DFT results

We ran r2SCAN+rVV10 on Bi₂SnS₄ (space group C2/m) and found that its bulk modulus is 43 GPa. When scheelite-type BaWO4 (space group I41/a) is calculated with r2SCAN, Reuss's bound at 300 K, the bulk modulus is 60 GPa. Experimentally, BaWO4 (I41/a) has a bulk modulus of 57 GPa (scheelite, powder x-ray diffraction under pressure). When CaZrSb₂ (space group R3̄m) is calculated with r2SCAN+rVV10, the bulk modulus is 61 GPa. When Ca₂Ir₂Ge (space group C2/c) is calculated with r2SCAN, the bulk modulus is 100 GPa.